Experimental results

| compound | volume of the conventional unit cell [Å³], measured |
|---|---|
| Pr2Se2O (P21/c, Z = 4, diffraction) | 466 |
| InPt3 (Pm-3m, 4 atoms per cell, diffraction) | 63 |
| KHo2CuSe4 (Cmcm, Z = 4, diffraction) | 805 |
| Na4Nb9P6O39 (P21212, 116 atoms per cell, diffraction) | 1540 |
| Sr2MgWO6 (I4/m, 20 atoms per cell, 295 K, powder diffraction) | 248 |
| Mg6Ni16Ge7 (Fm-3m, 116 atoms per cell, Debye-Scherrer powder X-ray diffraction) | 1530 |
| Sc (hexagonal, P63/mmc, 2 atoms per cell) | 50 |
| Bi4O4SeCl2 (I4/mmm, Z = 2, powder) | 410 |